First-principles data

monoclinic Ag2 F7 Rb1 in C2/c, No. 15 was studied in PBEsol, harmonic, where its ratio of the lowest phonon gap's upper edge to its lower (1 if there is no gap) by PBEsol equals 1.09, its zero-point energy by PBEsol equals 43.3 meV per atom, its vibrational entropy at 298 K by PBEsol equals 335 J/(mol K) and its harmonic heat capacity at 298 K by PBEsol equals 216 J/(mol K). Within a learned potential, harmonic, at constant volume, on a structure that the potential relaxed and DFT didn't, Na2BeF4 in C2/c is found to have a harmonic heat capacity at 298 K by a learned potential of 137.9 J/(mol K). Within PET-MAD, harmonic (on a structure that the potential relaxed and DFT didn't), CsSrP in P4/nmm (element: Cs) is found to have a ratio of the lowest phonon gap's upper edge to its lower (1 if there is no gap) by a learned potential of 1.24, a zero-point energy by a learned potential of 21.0 meV per atom, a vibrational entropy at 298 K by a learned potential of 139.2 J/(mol K), a harmonic heat capacity at 298 K by a learned potential of 72.3 J/(mol K) and a mean frequency of Cs's vibrations by a learned potential of 45 cm⁻¹. Experimentally, CaB6 (Pm-3m) has a linear thermal expansion coefficient of 6.5 10⁻⁶/K (cubic, ceramic, 298 to 1273 K, indicative value) and a standard entropy of 18.47 cal/(mol K) (298 K). CaB6 in Pm-3m was studied in PBEsol, where its lowest optical phonon at the zone centre (negative if imaginary) equals 122.8 cm⁻¹, its mean linear thermal expansion coefficient at 300 K equals 5.440 10⁻⁶/K, its mean Grüneisen parameter at 300 K equals 1.130, its heat capacity at constant pressure at 300 K equals 94.71 J/(mol K) and its entropy at 298.15 K equals 84.07 J/(mol K). In the lab, SiC (phase not stated) shows a heat capacity of 27 J/(mol K) (300 K). 2H-SiC in P63mc was studied in PBEsol, quasi-harmonic to first order, at constant pressure, with the electrons' part, if any, where its heat capacity at constant pressure at 300 K by PBEsol equals 27.6 J/(mol K). In the lab, CuGaO2 (R-3m) shows a standard entropy of 83.3 J/(mol K) (298 K) and a highest zone-centre phonon of 729 cm⁻¹ (rhombohedral delafossite, Raman spectroscopy). delafossite CuGaO2 in R-3m was studied in r2SCAN, harmonic, where its vibrational entropy at 298 K by r2SCAN equals 81.6 J/(mol K), its lowest phonon among the waves that double the cell (negative if imaginary) by r2SCAN equals 53 cm⁻¹, its highest phonon at Γ without the LO shift by r2SCAN equals 726 cm⁻¹, its mean phonon frequency by r2SCAN equals 350 cm⁻¹, its zero-point energy by r2SCAN equals 65.2 meV per atom and its most imaginary phonon (negative, or 0 if there is none) by r2SCAN equals 0 cm⁻¹. Experimentally, NbC (Fm-3m) at ambient pressure has a heat capacity of 8.92 cal/(mol K) (298 K) and a standard entropy of 8.9 cal/(mol K) (298 K). Experimentally, NbC (face-centred cubic, Fm-3m) at ambient pressure has a linear thermal expansion coefficient of 6.65 10⁻⁶/K. rock-salt NbC in Fm-3m (at 5 GPa) was studied in PET-OMAD-S (machine-learned potential), where its mean linear thermal expansion coefficient at 300 K equals 9.055 10⁻⁶/K, its mean Grüneisen parameter at 300 K equals 2.756, its heat capacity at constant pressure at 300 K equals 38.12 J/(mol K) and its entropy at 298.15 K equals 39.60 J/(mol K). trigonal I1 La1 Li2 Se2 in P3̄m1, No. 164 was studied in PBEsol, quasi-harmonic to first order, at constant pressure, with the electrons' part, if any, where its heat capacity at constant pressure at 300 K by PBEsol equals 153.0 J/(mol K). Within PBEsol, harmonic, Cs2Li2Al3Cl13 in P1 is found to have a ratio of the lowest phonon gap's upper edge to its lower (1 if there is no gap) by PBEsol of 1.05, a zero-point energy by PBEsol of 33.4 meV per atom, a vibrational entropy at 298 K by PBEsol of 786 J/(mol K) and a harmonic heat capacity at 298 K by PBEsol of 454 J/(mol K). tetragonal Al3 Cu1 in I4/mmm, No. 139 was studied in PET-OMAD-S (machine-learned potential), where its entropy at 298.15 K equals 128.56 J/(mol K). orthorhombic O6 Ra2 Ti1 Zr1 in Amm2, No. 38 was studied in PBEsol, quasi-harmonic to first order, at constant pressure, with the electrons' part, if any, where its heat capacity at constant pressure at 300 K by PBEsol equals 209 J/(mol K). Within PBEsol, quasi-harmonic to first order, at constant pressure, with the electrons' part, if any, tetragonal Ge2 In1 Yb2 in P4/mbm, No. 127 is found to have a heat capacity at constant pressure at 300 K by PBEsol of 128.5 J/(mol K). Within r2SCAN, harmonic, tetragonal Mg1 Pd1 in P4/mmm, No. 123 is found to have a ratio of the lowest phonon gap's upper edge to its lower (1 if there is no gap) by r2SCAN of 1.5, a zero-point energy by r2SCAN of 34.1 meV per atom and a vibrational entropy at 298 K by r2SCAN of 64.2 J/(mol K). When Y (P63/mmc) at ambient pressure is measured, the Grüneisen parameter is 1. When Y (hcp, P63/mmc) at ambient pressure is measured, the linear thermal expansion coefficient is 10.6 10⁻⁶/K (298 K). When Y (hexagonal, P63/mmc) at ambient pressure is measured, the standard entropy is 44 J/(mol K). When Y (α, P63/mmc) at ambient pressure is measured, the heat capacity is 26.5 J/(mol K) (298 K). Within PBEsol, hcp yttrium (Y) (pressure: 2 GPa) is found to have a lowest optical phonon at the zone centre (negative if imaginary) of 88.57 cm⁻¹, a mean linear thermal expansion coefficient at 300 K of 5.499 10⁻⁶/K, a mean Grüneisen parameter at 300 K of 0.548, a heat capacity at constant pressure at 300 K of 25.63 J/(mol K) and an entropy at 298.15 K of 43.78 J/(mol K). Within PET-OMAD, quasi-harmonic to first order, at constant pressure (on a structure that the potential relaxed and DFT didn't), half-Heusler MgPtSb in F4̄3m, No. 216 is found to have a heat capacity at constant pressure at 300 K by a learned potential of 72.6 J/(mol K). Within a learned potential, harmonic, on a structure that the potential relaxed and DFT didn't, monoclinic rubidium tetrafluoroaurate (RbAuF4) in C2/m, No. 12 is found to have a ratio of the lowest phonon gap's upper edge to its lower (1 if there is no gap) by a learned potential of 1.31, a zero-point energy by a learned potential of 45.4 meV per atom and a vibrational entropy at 298 K by a learned potential of 198.6 J/(mol K). B1 rubidium hydride (RbH) was studied in PBEsol (remark: doubtful), where its mean linear thermal expansion coefficient at 300 K equals 37.25 10⁻⁶/K, its mean Grüneisen parameter at 300 K equals 1.124, its heat capacity at constant pressure at 300 K equals 40.58 J/(mol K) and its entropy at 298.15 K equals 62.86 J/(mol K). In experiments on Re (P63/mmc) at ambient pressure, the standard entropy is 36.9 J/(mol K) (298 K). Within PBEsol, hcp rhenium (Re) in P6₃/mmc, No. 194 (pressure: 8 GPa) is found to have an entropy at 298.15 K of 35.47 J/(mol K). Ca4TeS3 in Pm-3m was studied in PBEsol, where its mean electronic relative permittivity equals 5.668, its mean linear thermal expansion coefficient at 300 K equals 16.26 10⁻⁶/K, its mean Grüneisen parameter at 300 K equals 1.664, its heat capacity at constant pressure at 300 K equals 192.40 J/(mol K), its entropy at 298.15 K equals 260.72 J/(mol K) and its long-wavelength refractive index (mean over directions) equals 2.381. Experiment gives TiC (Fm-3m) at ambient pressure a linear thermal expansion coefficient of 7.7 10⁻⁶/K (ceramic, mean up to this temperature) and a heat capacity of 33.62 J/(mol K) (298.15 K). Experiment gives TiC (NaCl type, Fm-3m) at ambient pressure a standard entropy of 24 J/(mol K) (298 K). Within PET-OMAD-S (machine-learned potential), rock-salt TiC in Fm-3m (at 6 GPa) is found to have a mean linear thermal expansion coefficient at 300 K of 3.140 10⁻⁶/K, a mean Grüneisen parameter at 300 K of 0.930, a heat capacity at constant pressure at 300 K of 34.38 J/(mol K) and an entropy at 298.15 K of 25.40 J/(mol K). In experiments on LiGaTe2 (I-42d), the linear thermal expansion coefficient is 9.8 10⁻⁶/K (chalcopyrite, 303 to 563 K, variable-temperature powder XRD). Within PET-OMAD-S (machine-learned potential), chalcopyrite lithium gallium telluride (LiGaTe2) is found to have a mean linear thermal expansion coefficient at 300 K of 16.66 10⁻⁶/K, a mean Grüneisen parameter at 300 K of 1.053, a heat capacity at constant pressure at 300 K of 94.40 J/(mol K) and an entropy at 298.15 K of 154.08 J/(mol K). In experiments on V2O5 (Pmmn), the heat capacity is 127.7 J/(mol K) (298.15 K, evaluated compilation). In experiments on V2O5 (orthorhombic, Pmmn), the standard entropy is 131 J/(mol K) (298 K). Within PET-MAD, harmonic (on a structure that the potential relaxed and DFT didn't), monoclinic vanadium pentoxide (V2O5) in Cc, No. 9 is found to have a ratio of the lowest phonon gap's upper edge to its lower (1 if there is no gap) by a learned potential of 1.26, a zero-point energy by a learned potential of 73.1 meV per atom, a vibrational entropy at 298 K by a learned potential of 140.7 J/(mol K) and a harmonic heat capacity at 298 K by a learned potential of 128.1 J/(mol K). Measurements on Na (Im-3m) find a linear thermal expansion coefficient of 72 10⁻⁶/K (bcc, 273 to 373 K), a Grüneisen parameter of 1.31, a heat capacity of 28.1 J/(mol K) (bcc, 298 K) and a standard entropy of 51.1 J/(mol K) (298 K). Within PET-OMAD-S (machine-learned potential), cubic sodium (Na) in Im3̄m, No. 229 (remark: doubtful) is found to have a mean linear thermal expansion coefficient at 300 K of 61.63 10⁻⁶/K, a mean Grüneisen parameter at 300 K of 1.316, a heat capacity at constant pressure at 300 K of 26.34 J/(mol K) and an entropy at 298.15 K of 49.56 J/(mol K). Within a learned potential, quasi-harmonic to first order, at constant pressure, on a structure that the potential relaxed and DFT didn't, orthorhombic Cs4 Fe1 I2 S2 in Immm, No. 71 is found to have a heat capacity at constant pressure at 300 K by a learned potential of 232.2 J/(mol K).